DFT results

Ir3Te4 (iridium telluride) (#166) by LDA => calculated energy gap 0.00 eV
ZrNiAl3 (P21/m) by r²SCAN => calculated energy gap 0.00 eV
C10H13ClN4O3 (#2) by HSE06 => calculated energy gap 4.91 eV
chalcopyrite CdGeAs2 by AM05 => calculated energy gap 0.00 eV [measured: band gap = 0.52 eV (298 K)]
LiCaAs (lithium calcium arsenide) (#189) by r²SCAN => calculated energy gap 1.68 eV
Sr3AlP3 (strontium aluminum phosphide) (#64) by r²SCAN+rVV10 => calculated energy gap 1.40 eV
HfRuBr6 (P-31m), on the lattice of HfRuI6 by HSE06 => calculated energy gap 2.71 eV
C6H22B10Ge2 (#13) by HSE06 => calculated energy gap 5.85 eV
C20H17ClN2O4 (#1) by MGGAC => calculated energy gap 3.75 eV
BiBeF5 (bismuth beryllium fluoride) (#15) by HSE06 => calculated energy gap 5.77 eV
Pb2Bi2Te4S (P-3m1) by r²SCAN+rVV10 => calculated energy gap 0.79 eV
HgCo(CO3)2 (#148) by HSE06 => calculated energy gap 3.18 eV
Mn-Co-Mg compound Mn2CoMg (#216) by SOGGA (remark: not the ground state) => calculated energy gap 0.00 eV
HfP2S7 (#70) by HSE06 => calculated energy gap 2.68 eV
Hf-Fe-Rh-Al compound HfFeRhAl (#216) by HSE06 => calculated energy gap 0.68 eV
InAl3Sb3As (#160) by GGA-PBEsol => calculated energy gap 0.00 eV
chalcopyrite-type ZnSiP2 by HSE06 => calculated energy gap 1.99 eV [measured: band gap = 2.1 eV (chalcopyrite)]
Sn2Si2O7 (#2) by HSE06 => calculated energy gap 4.02 eV
Sn2SeTe, sheet, -1% biaxial strain in its plane by HSE06 => calculated energy gap 1.08 eV
BaSc2O4 (barium scandium oxide) (#15) by HSE06 => calculated energy gap 5.60 eV
Cs2LiMnCl6 (cesium lithium manganese chloride) (#225) by WC => calculated energy gap 0.00 eV
Li3Sr2IrO6 (lithium strontium iridium oxide) (#2) by HSE06 => calculated energy gap 1.88 eV
(HNO3)(XeF2) (#62) by HSE06 => calculated energy gap 4.66 eV
Li3PuAs2 (lithium plutonium arsenide) (#164) by HSE06 => calculated energy gap 0.00 eV
LiBa2Ge (lithium barium germanide) (#160) by rev-vdW-DF2 => calculated energy gap 0.00 eV
CrBr2·2H2O (C2/m) by HSE06 => calculated energy gap 2.82 eV
Pt2InF8 (platinum indium fluoride) (#12), (010) plane strained biaxially by +2% by HSE06 => calculated energy gap 0.00 eV
paramelaconite (Cu4O3) by rVV10 => calculated energy gap 0.07 eV [measured: Cu4O3 (I41/amd): band gap = 1.34 eV (film, UV-visible transmission)]
Na2Li2CaP2 (sodium lithium calcium phosphide) (#166), in the unit cell of Na2Li2SrP2 by vdW-DF-cx => calculated energy gap 1.11 eV
Ag2RuBr6 (silver ruthenium bromide) (#148) by r²SCAN+rVV10 => calculated energy gap 0.00 eV
SrNdCuSe3 (strontium neodymium copper selenide) (#63) by HSE06 (remark: 4f levels left out) => calculated energy gap 1.75 eV
Cs4K2SbP (#187), +2% strain along the [0001] axis, no transverse cell relaxation by HSE06 => calculated energy gap 0.67 eV